Computed values

We ran PBEsol on RuIrNiAl3 (space group P4mm) and found that its lowest optical phonon at the zone centre (negative if imaginary) is 108.8 cm⁻¹, its mean linear thermal expansion coefficient at 300 K is 8.383 10⁻⁶/K, its mean Grüneisen parameter at 300 K is 1.843, its heat capacity at constant pressure at 300 K is 135.36 J/(mol K) and its entropy at 298.15 K is 150.96 J/(mol K).

We ran PET-OMAD-S (machine-learned potential) on AuLi3 (space group No. 225) and found that its lowest optical phonon at the zone centre (negative if imaginary) is 175.9 cm⁻¹, its mean linear thermal expansion coefficient at 300 K is 34.49 10⁻⁶/K, its mean Grüneisen parameter at 300 K is 1.572, its heat capacity at constant pressure at 300 K is 92.12 J/(mol K) and its entropy at 298.15 K is 121.04 J/(mol K).

When stishovite (SiO2) (space group P42/mnm) is calculated with PBEsol, the lowest optical phonon at the zone centre (negative if imaginary) is 216.7 cm⁻¹, the mean linear thermal expansion coefficient at 300 K is 4.112 10⁻⁶/K, the thermal expansion coefficient across the c axis at 300 K is 5.193 10⁻⁶/K, the thermal expansion coefficient along the c axis at 300 K is 1.951 10⁻⁶/K, the mean Grüneisen parameter at 300 K is 1.196 and the heat capacity at constant pressure at 300 K is 42.39 J/(mol K). In the lab, it shows a linear thermal expansion coefficient of 8 10⁻⁶/K (stishovite, along a, 291 to 773 K), a linear thermal expansion coefficient of 4.1 10⁻⁶/K (stishovite, along c, 298 to 673 K), a Grüneisen parameter of 1.68 (polycrystal, 298 K, thermal Gruneisen parameter from measured heat capacity) and a heat capacity of 42.99 J/(mol K) (298.15 K, evaluated compilation).

We ran r²SCAN+rVV10, harmonic on AgRb3Cs2Sb2 (space group No. 160) and found that its vibrational entropy at 298 K by r2SCAN is 453.6 J/(mol K), its lowest phonon among the waves that double the cell (negative if imaginary) by r2SCAN is 11 cm⁻¹, its highest phonon at Γ without the LO shift by r2SCAN is 187 cm⁻¹, its mean phonon frequency by r2SCAN is 66 cm⁻¹, its zero-point energy by r2SCAN is 12.4 meV per atom and its ratio of the lowest phonon gap's upper edge to its lower (1 if there is no gap) by r2SCAN is 1.22.

We ran PET-OMAD-S (machine-learned potential) on ZnAl2Te4 (space group I-4) and found that its mean linear thermal expansion coefficient at 300 K is 9.408 10⁻⁶/K, its mean Grüneisen parameter at 300 K is 0.703, its heat capacity at constant pressure at 300 K is 164.99 J/(mol K) and its entropy at 298.15 K is 273.49 J/(mol K).

We ran PBEsol, harmonic, at constant volume on SrRa2F6 (space group No. 71) and found that its harmonic heat capacity at 298 K by PBEsol is 209.7 J/(mol K).

We ran a learned potential, quasi-harmonic to first order, at constant pressure, on a structure that the potential relaxed and DFT didn't on Mn16O31 (space group No. 42) and found that its heat capacity at constant pressure at 300 K by a learned potential is 832 J/(mol K).

We ran PBEsol, harmonic, at constant volume on Rh2BeH2 (space group I4/mmm) and found that its harmonic heat capacity at 298 K by PBEsol is 76.5 J/(mol K).

We ran PBEsol, quasi-harmonic to first order, at constant pressure on Ta3B2 (space group P4/mbm) and found that its heat capacity at constant pressure at 300 K by PBEsol is 102.0 J/(mol K).

When SnCdTl2Te4 (space group No. 121) (element: Tl) is calculated with PBEsol, harmonic, the ratio of the lowest phonon gap's upper edge to its lower (1 if there is no gap) by PBEsol is 1.18, the zero-point energy by PBEsol is 14.5 meV per atom, the vibrational entropy at 298 K by PBEsol is 436.0 J/(mol K), the mean frequency of Tl's vibrations by PBEsol is 38 cm⁻¹ and the mean force constant of Tl by PBEsol is 20 N/m.

We ran r²SCAN+rVV10, harmonic on TlLiO (space group No. 156) and found that its ratio of the lowest phonon gap's upper edge to its lower (1 if there is no gap) by r2SCAN is 1.25, its zero-point energy by r2SCAN is 44.7 meV per atom and its vibrational entropy at 298 K by r2SCAN is 88.2 J/(mol K).

We ran PET-OMAD-S (machine-learned potential) on BeZnS2 (space group P-4m2) and found that its lowest optical phonon at the zone centre (negative if imaginary) is 145.1 cm⁻¹, its mean linear thermal expansion coefficient at 300 K is 6.237 10⁻⁶/K, its thermal expansion coefficient across the c axis at 300 K is 5.959 10⁻⁶/K, its thermal expansion coefficient along the c axis at 300 K is 6.793 10⁻⁶/K, its mean Grüneisen parameter at 300 K is 0.764 and its heat capacity at constant pressure at 300 K is 82.40 J/(mol K).

When BaB2C6 (space group P6/mmm) is calculated with PBEsol, harmonic, at constant volume, the harmonic heat capacity at 298 K by PBEsol is 101.7 J/(mol K).

We ran a learned potential, harmonic, at constant volume, on a structure that the potential relaxed and DFT didn't on La2CF (space group No. 164) (at: A) and found that its harmonic heat capacity at 298 K by a learned potential is 90.8 J/(mol K).

When AlScN2 (space group No. 160) is calculated with PBEsol, the lowest optical phonon at the zone centre (negative if imaginary) is 161.7 cm⁻¹, the mean linear thermal expansion coefficient at 300 K is 3.665 10⁻⁶/K, the thermal expansion coefficient across the c axis at 300 K is 4.432 10⁻⁶/K, the thermal expansion coefficient along the c axis at 300 K is 2.130 10⁻⁶/K, the mean Grüneisen parameter at 300 K is 0.784 and the heat capacity at constant pressure at 300 K is 69.36 J/(mol K).

When ZnHgSe2 (space group No. 160) is calculated with PBEsol, the lowest optical phonon at the zone centre (negative if imaginary) is 29.75 cm⁻¹, the mean linear thermal expansion coefficient at 300 K is 5.272 10⁻⁶/K, the mean Grüneisen parameter at 300 K is 0.569, the heat capacity at constant pressure at 300 K is 96.32 J/(mol K) and the entropy at 298.15 K is 172.68 J/(mol K).

When rock-salt YSb (space group Fm-3m) is calculated with PET-OMAD-S (machine-learned potential), the mean linear thermal expansion coefficient at 300 K is 10.45 10⁻⁶/K, the mean Grüneisen parameter at 300 K is 1.484, the heat capacity at constant pressure at 300 K is 49.00 J/(mol K) and the entropy at 298.15 K is 78.80 J/(mol K).

When xenotime YPO4 (space group No. 141) is calculated with PET-OMAD-S (machine-learned potential), the lowest optical phonon at the zone centre (negative if imaginary) is 109.4 cm⁻¹, the mean linear thermal expansion coefficient at 300 K is 4.664 10⁻⁶/K, the thermal expansion coefficient across the c axis at 300 K is 4.239 10⁻⁶/K, the thermal expansion coefficient along the c axis at 300 K is 5.514 10⁻⁶/K, the mean Grüneisen parameter at 300 K is 0.825 and the heat capacity at constant pressure at 300 K is 101.22 J/(mol K). Measurements on it find a linear thermal expansion coefficient of 5.7 10⁻⁶/K (zircon, 298 to 1273 K, dilatometer), a linear thermal expansion coefficient of 6 10⁻⁶/K (zircon, along c, 293 to 1293 K, high-temperature XRD) and a heat capacity of 99.24 J/(mol K) (298.15 K, experimental value quoted from Gavrichev et al. 2010).

When Hf3NbB8 (space group P6/mmm) is calculated with PET-OMAD-S (machine-learned potential), the mean linear thermal expansion coefficient at 300 K is 6.797 10⁻⁶/K, the mean Grüneisen parameter at 300 K is 1.612, the heat capacity at constant pressure at 300 K is 201.6 J/(mol K) and the entropy at 298.15 K is 175.7 J/(mol K).

When PbIrNb (space group No. 216) is calculated with PET-OMAD, quasi-harmonic to first order, at constant pressure (on a structure that the potential relaxed and DFT didn't), the heat capacity at constant pressure at 300 K by a learned potential is 72.6 J/(mol K).

When CrAsO4 (space group No. 65) is calculated with PET-OMat, quasi-harmonic to first order, at constant pressure (on a structure that the potential relaxed and DFT didn't), the heat capacity at constant pressure at 300 K by a learned potential is 108.0 J/(mol K). In experiments on CrAsO4 (phase not stated), the heat capacity is 119.1 J/(mol K) (298.15 K).

When L12 Sn3La (space group No. 221) is calculated with PET-OMAD-S (machine-learned potential), the lowest optical phonon at the zone centre (negative if imaginary) is 49.95 cm⁻¹, the mean linear thermal expansion coefficient at 300 K is 16.75 10⁻⁶/K, the mean Grüneisen parameter at 300 K is 1.915, the heat capacity at constant pressure at 300 K is 101.12 J/(mol K) and the entropy at 298.15 K is 198.20 J/(mol K). In the lab, Sn3La (Pm-3m) shows a linear thermal expansion coefficient of 18.8 10⁻⁶/K (293 K).

We ran PET-OMAD-S (machine-learned potential) on L21 InAu2Y and found that its lowest optical phonon at the zone centre (negative if imaginary) is 69.06 cm⁻¹, its mean linear thermal expansion coefficient at 300 K is 17.00 10⁻⁶/K, its mean Grüneisen parameter at 300 K is 2.557, its heat capacity at constant pressure at 300 K is 101.64 J/(mol K) and its entropy at 298.15 K is 196.76 J/(mol K).

When HfH (space group No. 216) (element: H) is calculated with a learned potential, harmonic, on a structure that the potential relaxed and DFT didn't, the ratio of the lowest phonon gap's upper edge to its lower (1 if there is no gap) by a learned potential is 7.61, the zero-point energy by a learned potential is 122.5 meV per atom, the vibrational entropy at 298 K by a learned potential is 45.8 J/(mol K), the mean frequency of H's vibrations by a learned potential is 1216 cm⁻¹ and the root-mean-square displacement of H along one axis at 298 K by a learned potential is 0.134 Å.

When FeMn2LiO6 (space group No. 146) is calculated with PBEsol, harmonic, the ratio of the lowest phonon gap's upper edge to its lower (1 if there is no gap) by PBEsol is 1.02, the zero-point energy by PBEsol is 71.8 meV per atom and the vibrational entropy at 298 K by PBEsol is 153 J/(mol K).

When GaB2P3 (space group No. 156) is calculated with PET-OMAD-S (machine-learned potential), the lowest optical phonon at the zone centre (negative if imaginary) is 102.9 cm⁻¹, the mean linear thermal expansion coefficient at 300 K is 3.442 10⁻⁶/K, the thermal expansion coefficient across the c axis at 300 K is 4.572 10⁻⁶/K, the thermal expansion coefficient along the c axis at 300 K is 1.184 10⁻⁶/K, the mean Grüneisen parameter at 300 K is 0.598 and the heat capacity at constant pressure at 300 K is 107.82 J/(mol K).

When Al2ZnHf (space group No. 123) is calculated with r²SCAN, harmonic, at constant volume, the harmonic heat capacity at 298 K by r2SCAN is 90.8 J/(mol K).

We ran a learned potential, quasi-harmonic to first order, at constant pressure, on a structure that the potential relaxed and DFT didn't on YC (space group Pnma) and found that its heat capacity at constant pressure at 300 K by a learned potential is 41.8 J/(mol K).

We ran PET-MAD, anharmonic (SCPH), at 300 K, on a structure that the potential relaxed and DFT didn't on La2Pb2O7 (space group No. 227) (temperature: 300) and found that its volume at 300 K by SCPH in a learned potential is 15.25 Å³ per atom and its vibrational entropy at 300 K by SCPH in a learned potential is 267 J/(mol K).

When AuNaF4 (space group No. 127) (element: Na) is calculated with PBEsol, harmonic, the ratio of the lowest phonon gap's upper edge to its lower (1 if there is no gap) by PBEsol is 1.89, the zero-point energy by PBEsol is 45.4 meV per atom, the vibrational entropy at 298 K by PBEsol is 180.6 J/(mol K), the mean frequency of Na's vibrations by PBEsol is 134 cm⁻¹, the mean force constant of Na by PBEsol is 26 N/m and the root-mean-square displacement of Na along one axis at 0 K by PBEsol is 0.0766 Å.

When double perovskite ScBa2SbO6 (element: Sb) is calculated with PBEsol, harmonic, at constant volume, the harmonic heat capacity at 298 K by PBEsol is 204 J/(mol K).

When AlB2-type HfB2 (space group P6/mmm) (at 10 GPa) is calculated with LDA, the entropy at 298.15 K is 38.94 J/(mol K). In the lab, HfB2 (P6/mmm) at ambient pressure shows a standard entropy of 10.2 cal/(mol K) (298 K).